Calculated properties

In experiments on TlF (P4/nmm), the volume is 21.91 Å³/atom (diffraction). Within r2SCAN+rVV10, tetragonal thallium fluoride (TlF) [P4/nmm] is found to have a cell volume per atom of 20 A^3/atom.
tetragonal Au1 Ga3 Sr1 [I4mm] was studied in LDA, where its cell volume per atom equals 20 A^3/atom.
Within r²SCAN, full-Heusler Fe2NbAl is found to have a cell volume per atom of 13 A^3/atom.
Within MACE-MPA-0 (machine-learned potential), monoclinic La4 P2 Se1 V1 [P2/m] (remark: not the ground state) is found to have a cell volume per atom of 29 A^3/atom.
monoclinic ordered Sn1.5SiGe0.5N4 [Cm] (at 2.5 GPa) was studied in GGA-PBEsol, where its cell volume per atom equals 11 A^3/atom.
Within r2SCAN+rVV10, AgCu2SbO4 [Amm2] is found to have a cell volume per atom of 14 A^3/atom.
hexagonal Cu1 Se1 Tl1 [P63/mmc] was studied in r²SCAN, where its cell volume per atom equals 24 A^3/atom.
Within HSE, tetragonal Cu1 Ga1 Mg2 S4 [I-42m] is found to have a cell volume per atom of 21 A^3/atom.